Simulation summary

According to HSE06, a Cu-on-vanadium antisite defect in copper vanadium selenide (space group P-43m) (remark: further charges may be stable) has a (0/-) defect level above the top of the valence band of 0.41 eV, a (0/-) defect level below the bottom of the conduction band of 1.33 eV, a (-/2-) defect level above the top of the valence band of 1.30 eV and a (-/2-) defect level below the bottom of the conduction band of 0.43 eV.
At the r2SCAN+rVV10 level, La2YBi3 (space group I4/mmm) shows a CIELAB lightness of 69, a CIE 1976 a* coordinate of 0.00, a b* of -1 and a CIE 1976 a,b chroma of 1.
At the PBEsol level, Ba2PbZr3O9 (space group C2) (+3.6% biaxial strain in the (100) plane, other dimensions held) shows an average electron effective mass of 0.75 m₀.
At the r2SCAN level, Sc4BiSe2 (space group Cmcm) shows a plasma frequency ω_p of 2.02 eV, an RMS Fermi velocity of 2.54 ×10⁵ m/s, a resistivity–mean free path product (ρλ) of 32.8 ×10⁻¹⁶ Ω m², a lowest plasma frequency ω_p of 1.58 eV, a max. plasma freq. of 2.23 eV and a ρλ along the most favorable axis of 26.7 ×10⁻¹⁶ Ω m².
At the r2SCAN level, ScPtIn (space group Pnma) shows a plasma frequency ω_p of 3.51 eV, an RMS Fermi velocity of 4.26 ×10⁵ m/s, a resistivity–mean free path product (ρλ) of 18.5 ×10⁻¹⁶ Ω m², a lowest plasma frequency ω_p of 2.84 eV, a max. plasma freq. of 4.00 eV and a ρλ along the most favorable axis of 15.1 ×10⁻¹⁶ Ω m².
At the r2SCAN level, Bi4O3(BO3)2 (space group P21/c) shows an energy above hull (E_hull) of 0.0 meV/atom, an atomisation energy per atom of 4.90 eV atom⁻¹, a calculated density of 8.12 g/cm3 and a formation energy per atom including spin-orbit coupling of -1.635 eV atom⁻¹.
At the r2SCAN level, BaC8 (space group P6/mmm) shows a real permittivity ε′ at 633 nm of -4.6 and an Im(ε) at 633 nm of 2.7.
At the r2SCAN level, ScMnSb2 (space group P4/nmm) (remark: metallic, and in good metals electrons carry most of the heat) shows a B/G ratio of 1.75, a longitudinal wave velocity of 4.34 km s⁻¹, a shear wave velocity of 2.47 km s⁻¹, an average sound velocity of 2.75 km s⁻¹, a Debye temperature (Θ_D) of 290 K and a minimum lattice contribution to the thermal conductivity of 0.65 W/m·K.
At the HSE06 level, CsRbBi2O4 (space group C2) shows a computed lowest direct bandgap of 3.26 eV, a computed band gap including spin-orbit coupling of 3.18 eV and a computed direct gap E_g,dir with spin-orbit coupling included of 3.18 eV.
According to r2SCAN+rVV10, amorphous Si44Ta32Zr24 oxide (remark: a learned potential made the glass) has a harmonic specific heat at 100 K of 0.169 J/g·K, a harmonic specific heat at 150 K of 0.255 J/g·K, a harmonic specific heat at 200 K of 0.324 J/g·K, a harmonic specific heat at 250 K of 0.379 J/g·K, a harmonic specific heat at 300 K of 0.422 J/g·K and a harmonic specific heat at 400 K of 0.484 J/g·K.
At the r2SCAN with hybrid band edges level, a-Ti0.7Al0.3O1.85/GaN (remark: a learned potential made the glass) shows a hole injection barrier of 1.143 eV.
According to r2SCAN+rVV10, iridium oxide (space group Pbcn) has a V/N of 10.4 A^3/atom. In the lab, IrO2 (P42/mnm) shows a volume of 10.68 Å³/atom (diffraction).
According to LDA, LaAgO3 (space group Ama2) has a V/N of 14.2 A^3/atom.
According to r2SCAN, chalcopyrite TlCuS2 (space group I-42d) has an rms vibrational amplitude of thallium in the c direction at 298 K of 0.121 Å, an rms displacement of Tl perpendicular to c at 298 K of 0.117 Å, an rms vibrational amplitude of copper in the c direction at 298 K of 0.125 Å, an rms displacement of Cu perpendicular to c at 298 K of 0.129 Å, an rms vibrational amplitude of sulfur in the c direction at 298 K of 0.107 Å and an rms displacement of S perpendicular to c at 298 K of 0.106 Å.
At the r2SCAN level, AgGaSeS (space group Cc) shows an electron-phonon coupling strength calculated with r2SCAN at a hole concentration of 0.1 per atom of 0.38, a r2SCAN ω_ln for hole doping of 0.1 per atom of 9.9 meV, an anisotropic T_c at a doping of 0.1 holes per atom (r2SCAN) of 0.3 K and a superconducting critical temperature T_c at a hole concentration of 0.1 per atom in r2SCAN of 0.3 K.
At the r2SCAN level, Tl2U3O8(TeO3)2 (space group P-1) shows a Tl 6s PDOS per atom integrated over occupied states of 1.9, an occupied Tl 6s band center relative to the valence band maximum of -2.35 eV, a Tl 6p PDOS per atom integrated over occupied states of 0.4, an occupied Tl 6p band center relative to the valence band maximum of -2.69 eV, a U 6d PDOS per atom integrated over occupied states of 1.7 and an occupied U 6d band center relative to the valence band maximum of -3.45 eV.